compound, symmetry, case, functional, remark, result, lab value
Bi4Se5S, C2/m, -, r2SCAN+rVV10, -, average electron effective mass 0.22 m₀, -
Al2SeSCl2, Pm, under uniaxial strain of +2.4% in the [010] direction, PBEsol+D3(BJ), -, V/N 23.5 Å³/atom, -
film of PtGe2(110) on LaCuOSe(100), -, -, r2SCAN+rVV10, -, minimum distance across the interface d_min 1.92 Å; potential step due to the interface dipole 1.21 eV, -
Mg2SnSiN4, I-42m, under uniaxial strain of -1.5% in the [100] direction, HSE, -, theoretical minimum direct band gap 3.212 eV, -
Ag2GaAlO4, P-3m1, -, r2SCAN+rVV10, -, V/N 11.4 Å³/atom, -
α-NaSbS2, -, conduction electrons, r2SCAN+SOC, -, absolute Seebeck coefficient S(T = 600 K) at doping level N = 1e+18 cm⁻³ -664 uV/K; absolute Seebeck coefficient S(T = 600 K) at doping level N = 1e+19 cm⁻³ -466 uV/K; absolute Seebeck coefficient S(T = 600 K) at doping level N = 1e+20 cm⁻³ -271 uV/K; absolute Seebeck coefficient S(T = 600 K) at doping level N = 1e+21 cm⁻³ -98 uV/K, -
C10H8CdN2O4S, P-421m, hole transport, HSE06+SOC, -, peak relaxation-time-normalized power factor at 300 K 8.2 ×10¹⁰ W/(m K² s); peak relaxation-time-normalized power factor at 600 K 12 ×10¹⁰ W/(m K² s); peak relaxation-time-normalized power factor at 900 K 13 ×10¹⁰ W/(m K² s), -
Re4Al11, P-1, -, r²SCAN, -, D(E_F) with spin-orbit interaction 0.27 per eV per atom, -
Laves phase U2Fe3Ge, -, -, r²SCAN, -, ρ 12.67 g/cc; E_compound − E_competing phases 11 meV/atom; atomisation energy per atom 4.95 eV/atom; Fermi-level density of states 1.07 per eV per atom, -
Fr2HgPo2, C2/m, -, r2SCAN+rVV10, -, V_zz(Fr) 21.0 ×10²¹ V/m²; Fr quadrupolar asymmetry parameter η_Q 0.22; V_zz(Po) 118 ×10²¹ V/m²; Po quadrupolar asymmetry parameter η_Q 0.12, -
WCoNi2, I-4m2, -, r²SCAN, -, reflectance dip wavelength 700 nm; reflectivity at the bottom of the spectral dip 56 %, -
CaPdAu, Imma, -, r²SCAN, -, bare intraband plasma frequency ħω_p 4.32 eV; lowest unscreened intraband plasma energy over electric-field directions 3.94 eV; ħω of the lowest plasmon 8.67 eV; plasmonic quality factor −ε_1/ε_2 at 633 nm 0.67; fraction of incident sunlight absorbed by an opaque specimen 36 %; daylight transmission at 10 nm thickness 31 %, -
Co3Ir, P63/mmc, -, r²SCAN, -, magnitude of the spin contribution to the cobalt magnetic moment in the presence of SOC 2.02 Bohr magnetons; magnitude of the spin contribution to the iridium magnetic moment in the presence of SOC 0.80 Bohr magnetons; net spin magnetisation including spin-orbit coupling 6.45 μB per formula unit, -
La2BiO5, P21/c, -, HSE06+SOC, -, undoped Seebeck coefficient along the best-conducting direction at 300 K -24 uV/K; undoped Seebeck coefficient along the best-conducting direction at 600 K -19 uV/K; undoped Seebeck coefficient along the best-conducting direction at 900 K -21 uV/K; intrinsic thermopower along the second most conductive direction at 300 K 77 uV/K; intrinsic thermopower along the second most conductive direction at 600 K 68 uV/K; intrinsic thermopower along the second most conductive direction at 900 K 68 uV/K, -
wolframite-type GaTaO4, P2/c, H interstitial defect, DD-RSH-CAM, further charges may be stable, ε(+/0) − E_v 5.55 eV; E_c − ε(+/0) 0.81 eV; ε(0/-) − E_v 5.95 eV; E_c − ε(0/-) 0.40 eV, -
Cr(HF2)3, R-3, -, r2SCAN+U+rVV10, the magnetic order is undecided, maximum atomic magnetic moment μ_max 2.42 Bohr magnetons; saturation magnetisation μ_0M_s 0.33 T; energy gain of the FM state over the most stable alternative spin configuration 0.0 meV per magnetic atom, -
Li6CrCl8, I4/mmm, -, r2SCAN+U, -, effective mass of conduction electrons within the a–b plane 2.3 m₀; m_e*[001] 30 m₀, -
Ti2Ru3Si, Cmmm, -, r²SCAN, -, "ε″ (interband, 0.5 eV) 4.3; ε″ (interband, 0.75 eV) 3.7; ε″ (interband, 1 eV) 10; ε″ (interband, 1.25 eV) 21; ε″ (interband, 1.5 eV) 25; ε″ (interband, 2 eV) 27", -
(001) wolframite-type InVO4 surface, -, "O-terminated, with O beneath", r²SCAN, -, mean tensile surface stress (τ_11 + τ_22)/2 1.4 N/m, -
(10-14) Mg4Nb2O9 surface, P-3c1, -, r²SCAN, -, surface energy γ 1.29 J m⁻², -
KCuZnF6, Imma, -, r2SCAN shifted to the HSE06 gap, -, index of refraction for a-polarized light (589 nm) 1.75; refractive index along the b axis at 589 nm 1.78; refractive index n in the crystallographic c direction at λ = 589 nm 1.75, -
Ca6AuZn5, C2/m, "substitutional Mg impurity at the Zn site (next to 8 Ca), sublattice concentration 1/15", HSE12s, -, DOS within ~0.4 eV of E_F 0.567 states/eV per atom, -
Ni4IrCu4, I4/mmm, -, r2SCAN+SOC, -, magnetocrystalline anisotropy energy per unit volume 12.8 MJ/m³; MAE 1.6 meV per magnetic atom; magnetocrystalline anisotropy field μ₀H_A 110 T; magnetic hardness parameter κ 13.84; theoretical maximum energy product 17 kJ/m³; spin contribution to the magnetization 0.29 T, -
ZnSeO3, C2/m, -, r2SCAN+rVV10, -, V/N 13.6 Å³/atom, ZnSeO3 (Pbca): volume 13.40 Å³/atom (diffraction)
Cs5Rb2OCl, Cmc21, -, r2SCAN+rVV10, -, ΔH_f -0.87 eV/atom, -
Sc3Ga5O12, Ia-3d, O-site vacancy, DD-RSH-CAM, further charges may be stable, ε(2+/0) − E_v 3.97 eV; E_c − ε(2+/0) 2.78 eV, -
C21H30CuF6Sb, R3, -, HSE, -, theoretical bandgap energy 4.75 eV, -
T′-La4Ni3O8, -, "La diffusing interstitially, ion charge: 3, path: the easiest", r2SCAN+U on a learned potential's paths, -, activation barrier for hopping 4.12 eV, -
Zr5Sn3C, P63/mcm, -, r²SCAN, -, average atomic basin volume of zirconium from Bader analysis 15.8 Å³; average atomic basin volume of tin from Bader analysis 29.6 Å³; average atomic basin volume of carbon from Bader analysis 14.4 Å³, -
(110) TiVCrMn surface, P4mm, 8.2-Å-thick slab, r²SCAN, -, mean nearest-neighbour (NN) spacing 2.419 Å, -
Y2PdCuAl4, Amm2, -, r²SCAN, -, occupation n_3p per Al atom 2.3; occupied Al 3p band center relative to the Fermi level -2.92 eV, -
ScRh2Sn, Fm-3m, -, r²SCAN, -, ρ 9.33 g/cc, -